{"compound": "Nd₃Pd₆Sb₅", "space_group": "Pmmn, orthorhombic", "method": "DFT (r2SCAN)", "remark": "4f levels left out", "calculated E_gap with SO coupling [eV]": 0.00}
{"compound": "YCo₄Ga", "space_group": "F-43m, cubic", "method": "SCAN", "net magnetic moment μ [μB/atom]": 1.05, "experimental value": "YCo4Ga (alloy, P6/mmm): saturation moment per atom = 0.7167 μB (4 K, magnetisation to 9 T)"}
{"compound": "Ag₂ZnSiTe₄", "space_group": "I-4, tetragonal", "system": "at 300 K", "method": "r2SCAN+rVV10", "phonon frequency below which 50% of the heat is carried for a grain size of 100 nm [cm^-1]": 32, "phonon frequency below which 90% of the heat is carried for a grain size of 100 nm [cm^-1]": 88}
{"compound": "SnSe", "space_group": "Fmm2, orthorhombic", "method": "r2SCAN+rVV10", "avg. Bader charge (Sn) [e]": 0.89, "avg. Bader charge (Se) [e]": -0.89}
{"compound": "KIrAs", "space_group": "P4/nmm, tetragonal", "method": "DFT (r2SCAN)", "mean atomic volume [A^3/atom]": 28.7}
{"compound": "Rb4BeP2", "system": "(11-20) film, about 9 Å thick (on the ordered crystal's own axes), with Mg for the outermost Be", "method": "DFT-PBEsol", "electron affinity [eV]": 2.44}
{"compound": "DyP₅", "space_group": "P2₁/m, monoclinic", "method": "DFT (r2SCAN)", "ratio of bulk modulus to shear modulus": 1.52, "longitudinal wave speed cL [km s⁻¹]": 5.57, "shear wave velocity [km s⁻¹]": 3.30, "mean sound speed [km s⁻¹]": 3.65, "characteristic Debye temperature Θ [K]": 398, "minimum lattice thermal conductivity κ_min [W/(m K)]": 0.91}
{"compound": "LaAuGa₂", "space_group": "Cmcm, orthorhombic", "method": "DFT (r2SCAN)", "ħω_p (intraband, unscreened) [eV]": 4.61, "smallest principal Drude plasma energy ħω_p [eV]": 3.29, "lowest plasmon energy ħω_pl [eV]": 12.88, "negative of the ratio of the real to the imaginary part of the permittivity at 633 nm": 0.02, "solar absorptance at zero transmittance [%]": 43, "visible transmittance T_vis at a film thickness of 10 nm [%]": 27}